When AgNCO (P21/m) (P = 1.5 GPa) is calculated with TPSSh, the calculated lowest direct bandgap is 4.060 eV.
When SiGe (P63mc) is calculated with GFN1-xTB (tight binding), the calculated lowest direct bandgap is 1.147 eV.
We ran TPSSh on NiPbH6 (R-3m) (-1.2% biaxial strain in the (10-10) plane) and found that its calculated lowest direct bandgap is 3.135 eV.
We ran HSEsol on Mo2S2SeTe (Cm) and found that its calculated lowest direct bandgap is 1.796 eV.
We ran HSE06+D3 on In2Te2BrI (Cm) and found that its calculated lowest direct bandgap is 2.044 eV.
We ran GW (G₀W₀@PBEsol) on pyrite-type GeN2 (Pa-3) (+1% biaxial strain in the (001) plane) and found that its calculated lowest direct bandgap is 3.966 eV.
We ran HSE06 hybrid DFT on LiO (P42/mnm) (P = 6 GPa) and found that its calculated lowest direct bandgap is 5.841 eV. Experimentally, LiO (P63/mmc) at ambient pressure has an optical gap of 3.0 eV (powder, 295 K, UV/Vis diffuse reflectance).
When BiScSr2O6 (R-3) is calculated with HSE06 hybrid DFT, the calculated lowest direct bandgap is 3.967 eV.
We ran rMGGAC on GaBNAs (P-6m2) (+0.5% biaxial strain in the (0001) plane) and found that its calculated lowest direct bandgap is 0.707 eV.
When CdMgS2 (P3m1) is calculated with r2SCAN meta-GGA, the calculated lowest direct bandgap is 2.487 eV.
When beta-MoSi2 ((10-10) biaxial strain, ε = -0.8%) is calculated with WC (remark: doubtful: the gap is so narrow that the bands may be crossed or inverted), the calculated lowest direct bandgap is 0.494 eV.
We ran HISS on a (1 1 0) slab of Al2GaP3 (C2221) (film thickness 10.4 Å) and found that its calculated lowest direct bandgap is 1.974 eV.
We ran r2SCAN meta-GGA on VK3Se4 (I-43m) (fixed Tl3VSe4 cell) and found that its calculated lowest direct bandgap is 1.309 eV.
When V2LuLaO8 (I-4m2) ((001) biaxial strain, ε = -0.5%) is calculated with HSE06 hybrid DFT, the calculated lowest direct bandgap is 4.634 eV, the E_strained − E_unstrained is 0.479 meV/atom and the average in-plane stress (tensile positive) is -1.110 GPa.
We ran HSE06 hybrid DFT on AgScO2 (P63/mmc) (P = 8 GPa) and found that its calculated lowest direct bandgap is 4.150 eV.
We ran HSE06 hybrid DFT on a (11-20) slab of AlIn3Sb4 (P3m1) (film thickness 4.5 Å) and found that its calculated lowest direct bandgap is 2.001 eV.
We ran MVS on InAl2P3 (P3m1) (+1% biaxial strain in the (0001) plane, other dimensions held) and found that its calculated lowest direct bandgap is 2.924 eV.
When HfNa2SeO6 (R-3) is calculated with HISS+SOC, the calculated lowest direct bandgap is 5.338 eV, the hole effective mass (harmonic mean over directions) is 2.206 m0, the Hill-averaged shear modulus GH is 95.72 GPa, the E_VRH is 242.8 GPa, the c11 is 325.3 GPa and the c12 is 100.5 GPa.
When Sb4Te4SeS (P2/m) is calculated with HSE06+D3(BJ), the calculated lowest direct bandgap is 0.145 eV.
We ran TASK on TiHf2S5Se (Cm) (+4.5% [100] uniaxial strain) and found that its calculated lowest direct bandgap is 1.022 eV.
When AlIn3As4 (P3m1) ((0001) biaxial strain, ε = -0.75%) is calculated with r2SCAN+D3(BJ)-ATM, the calculated lowest direct bandgap is 0.624 eV.
We ran r2SCAN0 on Zn5Be3S5Se3 (P3m1) and found that its calculated lowest direct bandgap is 3.899 eV.
We ran DD-r2SCANH on rhombohedral Al4C3 (R-3m) ((11-20) biaxial strain, ε = -1.5%) and found that its calculated lowest direct bandgap is 3.098 eV.
When NaScS2 (R-3m) (fixed ScCuS2 cell) is calculated with HISS+SOC, the calculated lowest direct bandgap is 3.794 eV.
We ran B1WC on In3P2As (Imm2) and found that its calculated lowest direct bandgap is 1.014 eV.
We ran HSE06 hybrid DFT on Ba2TlRbBr6 (R3) and found that its calculated lowest direct bandgap is 5.254 eV.
When C2H8AtN (C2/m) is calculated with ωB97X, the calculated lowest direct bandgap is 9.139 eV.
We ran SCAN0 on ZnCsSb (P-6m2) and found that its calculated lowest direct bandgap is 1.858 eV.
When CaIn2SiO6 (Cc) is calculated with HSE06 hybrid DFT, the calculated lowest direct bandgap is 3.845 eV.
When wurtzite-stannite CdCu2SiS4 is calculated with GW (G₀W₀@r2SCAN) (remark: doubtful: the differences between the cells may be largely numerical noise or rounding), the calculated lowest direct bandgap is 1.918 eV. Experimentally, it has a band gap of 2.45 eV (orthorhombic).
We ran DFT-LDA on Pb5Se2Te3 (Immm) and found that its calculated lowest direct bandgap is 0.413 eV.
We ran HSEsol on TiBi2PbO6 (R3) and found that its calculated lowest direct bandgap is 3.375 eV.